{"compound": "Ni5Ag4", "space_group": "I4/mmm", "system": "on the lattice of Pd5Ag4", "method": "DFT (LDA)", "calculated band gap [eV]": 0.0}
{"compound": "orthorhombic SnSiO4", "space_group": "Cmmm", "method": "DFT-HSE06", "calculated band gap [eV]": 4.2}
{"compound": "monoclinic ZrAg2Ba2Se4S", "space_group": "Cm", "method": "DFT-HSE06", "calculated band gap [eV]": 0.8}
{"compound": "tetragonal LaOBr", "space_group": "P4/nmm", "observed": "band gap = 5.35 eV (powder, diffuse reflectance)", "method": "DFT-HSE06", "calculated band gap [eV]": 5.3}
{"compound": "rhombohedral NaBS2", "space_group": "R-3c", "method": "DFT-HSE06", "calculated band gap [eV]": 3.5}
{"compound": "rhombohedral strontium iodide (SrI2)", "space_group": "R-3m", "method": "PBE0", "calculated band gap [eV]": 5.8}
{"compound": "orthorhombic Mn-Ni-Ga compound MnNi5Ga6", "space_group": "Immm", "system": "biaxial ε∥ = -1%, (001) plane", "method": "DFT-PBEsol", "remark": "not the ground state", "calculated band gap [eV]": 0.0}
{"compound": "CsClF2", "space_group": "P63/mmc", "method": "SOGGA11-X", "calculated band gap [eV]": 8.0}
{"compound": "monoclinic bismuth sulfide (Bi2S3)", "space_group": "P2_1/m", "observed": "Bi2S3 (orthorhombic, Pnma): band gap = 1.3 eV", "method": "DFT-HSE06", "calculated band gap [eV]": 1.8}
{"compound": "MgCo2", "space_group": "Fd-3m", "method": "DFT-r2SCAN", "calculated band gap [eV]": 0.0}
{"compound": "Ta2Si2CGe3", "space_group": "Cmm2", "method": "r2SCAN+rVV10", "calculated band gap [eV]": 0.0}
{"compound": "rhombohedral B7P2Bi3Sb2", "space_group": "R3m", "system": "at 2.5 gigapascals", "method": "DFT (LDA)", "remark": "doubtful: the gap is so narrow that the bands may be crossed or inverted", "calculated band gap [eV]": 0.1}
{"compound": "RbCaCrCl6", "space_group": "P-31c", "method": "DFT-HSE06", "calculated band gap [eV]": 4.3}
{"compound": "orthorhombic scandium gallium nitride (ScGaN2)", "space_group": "Pna2_1", "method": "DFT-HSE06", "calculated band gap [eV]": 4.5}
{"compound": "trigonal potassium cadmium plutonium oxide (K3CdPu2O9)", "space_group": "P-3m1", "method": "DFT-r2SCAN", "calculated band gap [eV]": 0.6}
{"compound": "rhombohedral YKTeSe", "space_group": "R3m", "method": "DFT-HSE06", "calculated band gap [eV]": 2.1}
{"compound": "Na3MoO3N", "space_group": "Pmn21", "method": "GW (G0W0@r2SCAN)", "calculated band gap [eV]": 6.1}
{"compound": "monoclinic ZnPb2O2Br2", "space_group": "C2/m", "method": "DFT-HSE06", "calculated band gap [eV]": 3.2}
{"compound": "monoclinic rubidium vanadium selenide (Rb2VSe3)", "space_group": "C2/m", "method": "DFT-r2SCAN", "calculated band gap [eV]": 0.9}
{"compound": "KAg2AsBr6", "space_group": "R3", "method": "DFT-HSE06", "calculated band gap [eV]": 3.0}
{"compound": "TaWNi", "space_group": "Ima2", "method": "DFT-HSE06", "calculated band gap [eV]": 0.0}
{"compound": "rhombohedral Zn2Pb2SSe3", "space_group": "R3m", "system": "cell parameters taken from Pb2Cd2SSe3", "method": "HISS+SOC", "calculated band gap [eV]": 1.3}
{"compound": "Hf-Ti-Nb-Sn compound HfTiNbSn", "system": "(110)-oriented film, ~12 Å thick", "method": "HSE12+SOC", "calculated band gap [eV]": 0.0}
{"compound": "monoclinic PaBrCl3", "space_group": "C2/m", "method": "DFT-HSE06", "calculated band gap [eV]": 3.0}
{"compound": "rock-salt BaO", "space_group": "Fm-3m", "observed": "band gap = 4.2 eV (single crystal)", "method": "DSH", "calculated band gap [eV]": 4.7}
{"compound": "monoclinic tin bismuth sulfide (SnBiS)", "space_group": "C2/m", "system": "at 1.5 gigapascals", "method": "rev-vdW-DF2", "calculated band gap [eV]": 0.0}
{"compound": "trigonal Mg7SnS6Se2", "space_group": "P3m1", "method": "HLE16", "calculated band gap [eV]": 2.0}
{"compound": "orthorhombic bismuth cobalt platinum oxide (Bi2CoPtO8)", "space_group": "Cmmm", "method": "DFT-HSE06", "calculated band gap [eV]": 0.5}
{"compound": "orthorhombic Cr2CdSe3S", "space_group": "Imm2", "method": "DFT-r2SCAN", "calculated band gap [eV]": 0.9}
{"compound": "rhombohedral barium praseodymium indium sulfide (Ba3PrInS6)", "space_group": "R-3c", "method": "DFT-HSE06", "remark": "4f levels left out", "calculated band gap [eV]": 3.3}
{"compound": "CsTl3In2Cl6", "space_group": "C2/m", "method": "r2SCAN+rVV10", "calculated band gap [eV]": 2.6}
{"compound": "rhombohedral sodium bismuth sulfide (NaBiS2)", "space_group": "R-3m", "observed": "NaBiS2 (alloy, Fm-3m): band gap = 1.4 eV (nanostructure, optical absorption)", "method": "DFT-r2SCAN", "calculated band gap [eV]": 1.8}